{"formula": "Ca1 Ga2 Pt3", "sg": "P6/mmm, #191", "xc": "DFT (r2SCAN)", "hull distance [meV/atom]": 0.0, "cohesive energy E_c [eV/atom]": 5.07, "N(E_F) [per eV per atom]": 0.20, "γ_band [mJ/(mol K²)]": 2.76, "density ρ [g/cm³]": 11.89, "formation energy E_f calculated with spin–orbit coupling (SOC) [eV/atom]": -0.908}
{"formula": "Al3 Au1 Ru2", "sg": "P4/mmm, #123", "case": "(110) surface plane, slab thickness = 4.3 Å", "xc": "PBEsol+DMFT", "linear specific heat coefficient γ [mJ/(mol K²)]": 17.142}
{"formula": "C1 Hf4 N1 Sn2", "sg": "P-3m1, #164", "xc": "DFT (r2SCAN)", "hull distance [meV/atom]": 34, "cohesive energy E_c [eV/atom]": 6.51, "N(E_F) [per eV per atom]": 0.32, "γ_band [mJ/(mol K²)]": 5.92, "density ρ [g/cm³]": 11.97, "formation energy E_f calculated with spin–orbit coupling (SOC) [eV/atom]": -0.961}
{"formula": "Fe4 Ti1 Zn1", "sg": "F-43m, #216", "xc": "PBEsol+DMFT", "linear specific heat coefficient γ [mJ/(mol K²)]": 70.62}
{"formula": "O2 Ru1", "sg": "P42/mnm, #136", "xc": "DFT (r2SCAN)", "hull distance [meV/atom]": 0.0, "cohesive energy E_c [eV/atom]": 5.19, "N(E_F) [per eV per atom]": 0.38, "γ_band [mJ/(mol K²)]": 2.70, "density ρ [g/cm³]": 7.03, "experimental value": "cohesive energy 5.02 eV per atom (heats of formation), Sommerfeld coefficient 5.13 mJ/(mol K²) (from 1.1 to 10 K, from the heat capacity, on a single crystal), density 6970 kg/m³ (tetragonal, 298 K)"}
{"formula": "Au2 Sb1 Se1", "sg": "R-3m, #166", "xc": "DFT (r2SCAN)", "hull distance [meV/atom]": 114, "cohesive energy E_c [eV/atom]": 3.00, "N(E_F) [per eV per atom]": 0.38, "γ_band [mJ/(mol K²)]": 3.52, "density ρ [g/cm³]": 11.36, "formation energy E_f calculated with spin–orbit coupling (SOC) [eV/atom]": -0.018}
{"formula": "Al1 Au4 Cu2 Sn1", "sg": "R-3m, #166", "xc": "DFT (r2SCAN)", "hull distance [meV/atom]": 71, "cohesive energy E_c [eV/atom]": 3.65, "N(E_F) [per eV per atom]": 0.25, "γ_band [mJ/(mol K²)]": 4.72, "density ρ [g/cm³]": 13.39, "formation energy E_f calculated with spin–orbit coupling (SOC) [eV/atom]": -0.113}
{"formula": "Al1 Fe1 Mn1 Nb1", "sg": "F-43m, #216", "xc": "DFT (r2SCAN)", "hull distance [meV/atom]": 41, "cohesive energy E_c [eV/atom]": 4.68, "N(E_F) [per eV per atom]": 0.28, "γ_band [mJ/(mol K²)]": 2.68, "density ρ [g/cm³]": 6.60}
{"formula": "hexagonal close-packed Pb", "case": "initial symmetry C2/m", "xc": "DFT (PBEsol)", "lowest ω_opt(Γ) (< 0 if imaginary) [cm-1]": 27.32, "average linear thermal expansion coefficient at 300 K [10⁻⁶/K]": 25.34, "basal-plane linear expansion coefficient α_⊥ at 300 K [10⁻⁶/K]": 25.89, "linear thermal expansivity along c at 300 K [10⁻⁶/K]": 24.24, "overall Grueneisen parameter (T = 300 K)": 2.607, "C_p(300 K) [J/(mol K)]": 26.68, "experimental value": "Pb (Fm-3m): linear thermal expansion coefficient 29 10⁻⁶/K (at STP), heat capacity 6.32 cal/(mol K) (298 K); Pb (fcc, Fm-3m): linear thermal expansion coefficient 29 10⁻⁶/K (273 to 373 K), Grüneisen parameter 2.73"}
{"formula": "Ni5 O15 Sr6", "sg": "R32, #155", "xc": "r²SCAN+U, quasi-harmonic to first order, at constant pressure, with the electrons' part, if any", "C_p(300 K) from r2SCAN+U [J/(mol K)]": 517}
{"formula": "Sc3 Zr1", "sg": "P-6m2, #187", "xc": "DFT (r2SCAN)", "hull distance [meV/atom]": 11, "cohesive energy E_c [eV/atom]": 4.44, "N(E_F) [per eV per atom]": 0.90, "γ_band [mJ/(mol K²)]": 8.52, "density ρ [g/cm³]": 3.82}
{"formula": "Eu5 O12 Ru2", "sg": "C2/m, #12", "xc": "DFT (r2SCAN)", "constant-volume heat capacity at 50 K [J/(mol K)]": 63, "constant-volume heat capacity at 100 K [J/(mol K)]": 165, "constant-volume heat capacity at 200 K [J/(mol K)]": 312, "constant-volume heat capacity at 298 K [J/(mol K)]": 382, "constant-volume heat capacity at 600 K [J/(mol K)]": 446, "constant-volume heat capacity at 1000 K [J/(mol K)]": 464}
{"formula": "IrNi", "sg": "P4/mmm", "xc": "PBEsol+DMFT", "linear specific heat coefficient γ [mJ/(mol K²)]": 5.958}
{"formula": "NiBiAs", "sg": "Pmn21", "xc": "DFT (r2SCAN)", "hull distance [meV/atom]": 93, "cohesive energy E_c [eV/atom]": 3.38, "N(E_F) [per eV per atom]": 0.47, "γ_band [mJ/(mol K²)]": 3.33, "density ρ [g/cm³]": 9.54, "formation energy E_f calculated with spin–orbit coupling (SOC) [eV/atom]": -0.079}
{"formula": "Ba2 Ir1 N1 Sn1", "sg": "P4/mmm, #123", "xc": "r²SCAN+rVV10", "hull distance [meV/atom]": 145, "cohesive energy E_c [eV/atom]": 4.69, "N(E_F) [per eV per atom]": 0.66, "γ_band [mJ/(mol K²)]": 7.75, "density ρ [g/cm³]": 7.38, "formation energy E_f calculated with spin–orbit coupling (SOC) [eV/atom]": -0.629}
{"formula": "pyrochlore-type La2Zr2O7", "xc": "r²SCAN, harmonic", "ω_upper/ω_lower of the lowest phonon gap (r2SCAN, 1 if none)": 1.17, "r2SCAN-calculated energy of zero-point motion [meV/atom]": 57.6, "vibrational entropy S_vib at 298 K (r2SCAN) [J/(mol K)]": 246}
{"formula": "Ag1 In6 Y1", "sg": "Cmmm, #65", "xc": "DFT (r2SCAN)", "hull distance [meV/atom]": 89, "cohesive energy E_c [eV/atom]": 2.87, "N(E_F) [per eV per atom]": 0.49, "γ_band [mJ/(mol K²)]": 9.28, "density ρ [g/cm³]": 7.47}
{"formula": "BSCCO-2223 (Sr2Ca2Bi2Cu3O10)", "xc": "DFT (r2SCAN)", "hull distance [meV/atom]": 81, "cohesive energy E_c [eV/atom]": 4.62, "N(E_F) [per eV per atom]": 0.11, "γ_band [mJ/(mol K²)]": 4.9, "density ρ [g/cm³]": 6.46, "formation energy E_f calculated with spin–orbit coupling (SOC) [eV/atom]": -1.825, "experimental value": "density 6500 kg/m³ (Bi2223)"}
{"formula": "Ag1 Ba2 Sn6", "sg": "P-3m1, #164", "xc": "DFT (r2SCAN)", "hull distance [meV/atom]": 43, "cohesive energy E_c [eV/atom]": 3.38, "N(E_F) [per eV per atom]": 0.40, "γ_band [mJ/(mol K²)]": 8.55, "density ρ [g/cm³]": 6.80, "formation energy E_f calculated with spin–orbit coupling (SOC) [eV/atom]": -0.434}
{"formula": "Sc8Mo", "sg": "I4/mmm", "xc": "DFT (r2SCAN)", "hull distance [meV/atom]": 141, "cohesive energy E_c [eV/atom]": 4.06, "N(E_F) [per eV per atom]": 1.06, "γ_band [mJ/(mol K²)]": 22.59, "density ρ [g/cm³]": 3.62}
{"formula": "Nd1 Se2 Tl1", "sg": "R-3m, #166", "xc": "r²SCAN+rVV10", "vibrational entropy at 50 K [J/(mol K)]": 39.6, "vibrational entropy at 100 K [J/(mol K)]": 88.0, "vibrational entropy at 200 K [J/(mol K)]": 150.0, "vibrational entropy at 298 K [J/(mol K)]": 188.8, "vibrational entropy at 600 K [J/(mol K)]": 257.6, "vibrational entropy at 1000 K [J/(mol K)]": 308.4}
{"formula": "CdSeO4·H2O", "sg": "P21/c", "xc": "DFT (r2SCAN)", "constant-volume heat capacity at 50 K [J/(mol K)]": 33.3, "constant-volume heat capacity at 100 K [J/(mol K)]": 69.3, "constant-volume heat capacity at 200 K [J/(mol K)]": 114.3, "constant-volume heat capacity at 298 K [J/(mol K)]": 142.2, "constant-volume heat capacity at 600 K [J/(mol K)]": 181.8, "constant-volume heat capacity at 1000 K [J/(mol K)]": 199.8}
{"formula": "Ba2Sb", "sg": "Pnma", "xc": "r²SCAN+rVV10", "hull distance [meV/atom]": 26, "cohesive energy E_c [eV/atom]": 3.51, "N(E_F) [per eV per atom]": 0.08, "γ_band [mJ/(mol K²)]": 0.57, "density ρ [g/cm³]": 5.28, "formation energy E_f calculated with spin–orbit coupling (SOC) [eV/atom]": -1.098, "experimental value": "Ba2Sb (La2Sb type, I4/mmm): density 5.23 g/cm³ (X-ray diffraction)"}
{"formula": "Ce2HfTiN5", "sg": "Cmc21", "xc": "DFT (r2SCAN)", "hull distance [meV/atom]": 39, "cohesive energy E_c [eV/atom]": 6.52, "N(E_F) [per eV per atom]": 0.49, "γ_band [mJ/(mol K²)]": 10.44, "density ρ [g/cm³]": 8.07, "formation energy E_f calculated with spin–orbit coupling (SOC) [eV/atom]": -1.751}
{"formula": "Y6Ag5Ga", "sg": "Cmmm", "xc": "DFT (r2SCAN)", "hull distance [meV/atom]": 9, "cohesive energy E_c [eV/atom]": 3.88, "N(E_F) [per eV per atom]": 0.56, "γ_band [mJ/(mol K²)]": 16.0, "density ρ [g/cm³]": 6.67}
{"formula": "Re2CoSn3", "sg": "Cmmm", "xc": "PBEsol+DMFT", "linear specific heat coefficient γ [mJ/(mol K²)]": 14.850}
{"formula": "Hf1 O4 Sn1", "sg": "Cmmm, #65", "xc": "DFT (r2SCAN)", "constant-volume heat capacity at 50 K [J/(mol K)]": 15.6, "constant-volume heat capacity at 100 K [J/(mol K)]": 45.0, "constant-volume heat capacity at 200 K [J/(mol K)]": 88.8, "constant-volume heat capacity at 298 K [J/(mol K)]": 112.8, "constant-volume heat capacity at 600 K [J/(mol K)]": 138.0, "constant-volume heat capacity at 1000 K [J/(mol K)]": 145.2}
{"formula": "Ga1 La1 Rh2 Sn1", "sg": "P4/nmm, #129", "xc": "DFT (r2SCAN)", "hull distance [meV/atom]": 33, "cohesive energy E_c [eV/atom]": 5.01, "N(E_F) [per eV per atom]": 0.78, "γ_band [mJ/(mol K²)]": 9.15, "density ρ [g/cm³]": 8.68, "formation energy E_f calculated with spin–orbit coupling (SOC) [eV/atom]": -0.827}
{"formula": "Al2 Ca3 Cu4", "sg": "C2/m, #12", "xc": "DFT (r2SCAN)", "hull distance [meV/atom]": 0.0, "cohesive energy E_c [eV/atom]": 3.48, "N(E_F) [per eV per atom]": 0.48, "γ_band [mJ/(mol K²)]": 10.17, "density ρ [g/cm³]": 3.91}
{"formula": "Bi2 In3 Mg4", "sg": "P-1, #2", "xc": "r²SCAN+rVV10", "hull distance [meV/atom]": 127, "cohesive energy E_c [eV/atom]": 2.34, "N(E_F) [per eV per atom]": 0.39, "γ_band [mJ/(mol K²)]": 8.28, "density ρ [g/cm³]": 6.38, "formation energy E_f calculated with spin–orbit coupling (SOC) [eV/atom]": -0.071}
{"formula": "Fe1 O1", "sg": "C2/c, #15", "xc": "r²SCAN+U", "constant-volume heat capacity at 50 K [J/(mol K)]": 5.4, "constant-volume heat capacity at 100 K [J/(mol K)]": 18.4, "constant-volume heat capacity at 200 K [J/(mol K)]": 35.0, "constant-volume heat capacity at 298 K [J/(mol K)]": 41.8, "constant-volume heat capacity at 600 K [J/(mol K)]": 47.6, "constant-volume heat capacity at 1000 K [J/(mol K)]": 49.0, "experimental value": "Fe1 O1 (Fm-3m): heat capacity 50.84 J/(mol K) (273 K)"}
{"formula": "Ba2 La1 O6 Ru1", "sg": "C2/m, #12", "xc": "DFT (r2SCAN)", "constant-volume heat capacity at 50 K [J/(mol K)]": 58, "constant-volume heat capacity at 100 K [J/(mol K)]": 116, "constant-volume heat capacity at 200 K [J/(mol K)]": 180, "constant-volume heat capacity at 298 K [J/(mol K)]": 210, "constant-volume heat capacity at 600 K [J/(mol K)]": 238, "constant-volume heat capacity at 1000 K [J/(mol K)]": 245}